Computed values

| Crystal | Symmetry | System | Theory | Remark | Result | experiment |
|---|---|---|---|---|---|---|
| YNi2Si2 | I4/mmm | - | DFT-r2SCAN | - | ⟨v_F²⟩^(1/2) 0.48 ×10⁶ m/s; ω_log 21 meV; coupling-weighted RMS phonon energy 26 meV; EPC constant λ × second moment of the phonon energy ⟨ω²⟩ 270 meV²; λ-weighted median phonon energy 19 meV; phonon cutoff energy 48 meV | - |
| VO2 | P-1 | - | r²SCAN+U | - | E_hull 51 meV atom⁻¹; mass density 4.11 g/cc | VO2 (P21/c): density = 4.65 g/cm³ |
| Cu3Ga2(SeO3)6 | P21/c | (001) surface, ending in O (out of SeO) over half a plane of O, Se (out of SeO) and 2 O, from the bulk band edges | DFT-r2SCAN | - | surface ionization potential 7.49 eV | - |
| orthorhombic Y2TeSe2 | Immm | Te vacancy (VTe), Δμ at the growth limit of lowest defect ΔH_f | r²SCAN+rVV10 with HSE06 band edges | further charges may be stable | formation energy with the Fermi level at midgap 1.55 eV | - |
| K3Ce2ZrSe6 | C2/m | - | r²SCAN+rVV10 | - | electron DOS mass m_de 1.5 m₀; N_c at room temperature 4.5e+19 per cm³; ΔE to next CB (same spin) 0.11 eV; hole eff. mass 5.2 m₀; hole DOS effective mass 9.5 m₀; N_v at room temperature 7.4e+20 per cm³ | - |
| hexagonal ScHBrCl | P63mc | - | r²SCAN+rVV10 | - | E_hull 4 meV atom⁻¹; atomization energy per atom 4.05 eV per atom; mass density 3.72 g/cc | - |
| monoclinic CaNiNpO6 | C2/c | - | r²SCAN+U | - | number of electrons in occupied 3d states per Ni atom 8.0; nickel 3d band centre (filled states only, valence band top at zero) -3.39 eV; number of electrons in occupied 6d states per Np atom 1.7; neptunium 6d band centre (filled states only, valence band top at zero) -3.90 eV; number of electrons in occupied 5f states per Np atom 3.5; neptunium 5f band centre (filled states only, valence band top at zero) -2.23 eV | - |
| kesterite Ag2ZnSnTe4 | - | - | DFT-r2SCAN | - | mean ε_∞ 11.20; mean static relative permittivity ε_s 13.3; average polar optical phonon energy ħω_po 20 meV; average phonon energy 13 meV | - |
| Zr3Ru2 | P4/mmm | - | DFT-r2SCAN | - | Drude plasma frequency 3.67 eV; square root of the mean-square Fermi velocity 4.96 ×10⁵ m/s; ρλ 19.7 ×10⁻¹⁶ Ω m²; plasma frequency along the direction where it is lowest 2.86 eV; largest principal value of ω_p 4.01 eV; product of resistivity and electron mean free path along the most favourable axis 16.4 ×10⁻¹⁶ Ω m² | - |
| hexagonal Sc3Cu3GeSi2 | P-62m | - | DFT-r2SCAN | - | 450 nm reflectance 48 %; 550 nm reflectance 49 %; 633 nm reflectance 50 %; 650 nm reflectance 50 % | - |
| cubic Li2CdF6 | Fm-3m | - | DFT-r2SCAN | doubtful: a missing or small moment may come from starting with too little spin, or none | electronic density of states near the Fermi level (within about 0.2 eV) 0.711 states/eV per atom | - |
| K3Fe2Cl9 | P-3m1 | - | r²SCAN+U+rVV10 | - | E_hull 2 meV atom⁻¹; mass density 2.66 g/cc | - |
| SrCoGe2O6 | C2/c | at 300 K | r²SCAN+U | - | phonon thermal conductivity 4.9 W/mK; k_L (no isotope scattering) 5.0 W/mK; lattice thermal conductivity of a polycrystal with 100 nm grains 3.4 W/mK; lattice thermal diffusivity 2.0 mm²/s; heat capacity at constant volume (C_v) 2.49 MJ/(m³ K); heat-capacity-weighted mean anharmonic linewidth relative to frequency (%) 1.9 | - |
| Ti5Si3(0001)/Si0.5Ge0.5(111) interface with In substituted for Ge or Si | - | areal density 1.88 × 10¹⁴ cm⁻² | DFT-HSE06 | another sort of site lies lower; an idealized interface; the same calculation in r2SCAN failed its lab check | electron Schottky barrier height shift, doped minus undoped 0.07 eV | - |
| orthorhombic Pb2CoNpO8 | Cmmm | - | r²SCAN+U | - | number of electrons in occupied 6s states per Pb atom 0.9; lead 6s band centre (filled states only, valence band top at zero) -7.35 eV; number of electrons in occupied 6p states per Pb atom 0.8; lead 6p band centre (filled states only, valence band top at zero) -3.82 eV; number of electrons in occupied 3d states per Co atom 7.1; cobalt 3d band centre (filled states only, valence band top at zero) -2.39 eV | - |
| tetragonal Pd5InGe | P4/mmm | - | DFT-r2SCAN | - | number of electrons in occupied 4s states per Ge atom 1.4; E_F-referenced center of mass of the occupied Ge 4s partial DOS -9.32 eV; number of electrons in occupied 4p states per Ge atom 2.7; E_F-referenced center of mass of the occupied Ge 4p partial DOS -3.85 eV | - |
| monoclinic KLi3Fe(C2O4)3 | C2/c | - | DFT-HSE06 | - | magnitude of the largest Fe magnetic moment within atomic spheres 3.51 μB | - |
| tetragonal Bi2O2Se (bismuth oxyselenide) | I4/mmm | uniaxial strain ∥ [100]: -0.5% | DFT-PBEsol | - | lowest ω_opt(Γ) (< 0 if imaginary) 53.65 cm⁻¹; κ_l,avg (300 K) 2.691 W/mK; basal-plane (⊥ c) lattice thermal conductivity at room temperature 3.239 W/mK; c-axis component of the lattice thermal conductivity tensor at room temperature 1.595 W/mK; lattice thermal conductivity (κ_xx + κ_yy + κ_zz)/3 at room temperature with one isotope per element 2.711 W/mK | unstrained Bi2O2Se (I4/mmm): thermal conductivity = 1 W/(m K) (polycrystal, 295 K, measured total); unstrained Bi2O2Se (I4/mmm): thermal conductivity = 1.74 W/(m K) (single crystal, in the basal plane, 300 K, frequency-domain thermoreflectance), thermal conductivity = 0.92 W/(m K) (single crystal, along c, 300 K, frequency-domain thermoreflectance) |
| tetragonal CdZnSe2 | P-4m2 | Al-for-Zn substitution (AlZn), Δμ at the growth limit of lowest defect ΔH_f | r²SCAN+rVV10 with HSE06 band edges | - | formation energy with the Fermi level at midgap -0.43 eV | - |
| BaSrMgSi2O7 | P21 | electrons | r²SCAN + SOC | - | maximum S²σ/τ at room temperature 2.8 ×10¹⁰ W/(m K² s); maximum S²σ/τ at 600 K 7.8 ×10¹⁰ W/(m K² s); maximum S²σ/τ at 900 K 14 ×10¹⁰ W/(m K² s) | - |
| rhombohedral Zn2CrV3O8 | R-3 | 300 K | r²SCAN+U | - | phonon thermal conductivity 24 W/mK; k_L (no isotope scattering) 25 W/mK; lattice thermal conductivity of a polycrystal with 100 nm grains 11 W/mK; lattice thermal diffusivity 8.3 mm²/s; heat capacity at constant volume (C_v) 2.93 MJ/(m³ K); heat-capacity-weighted mean anharmonic linewidth relative to frequency (%) 0.87 | - |
| orthorhombic YAg2Zn10 | Fmmm | - | DFT-r2SCAN | - | optical dielectric constant (real part, 633 nm) -8.7; optical dielectric constant (imaginary part, 633 nm) 18 | - |
| rhombohedral HgIn4P4S | R3m | F-for-S substitution (FS), Δμ at the growth limit of lowest defect ΔH_f | r²SCAN+rVV10 with HSE06 band edges | further charges may be stable | ΔE_f(q = +1) with the Fermi energy at the VBM 0.10 eV; ΔE_f(q = -1) with the Fermi energy at the VBM 2.38 eV | - |
| rhombohedral LiY2FeO6 | R-3 | - | r²SCAN+U shifted to the HSE06 gap | - | calculated blueshift of the absorption onset from the bandgap 0.12 eV; direct absorption edge (α = 10 μm⁻¹) 2.95 eV; direct absorption coefficient at 589 nm 0.00 per μm; ideal solar cell efficiency for a 0.5 μm thick absorber with direct absorption only 8.4 % | - |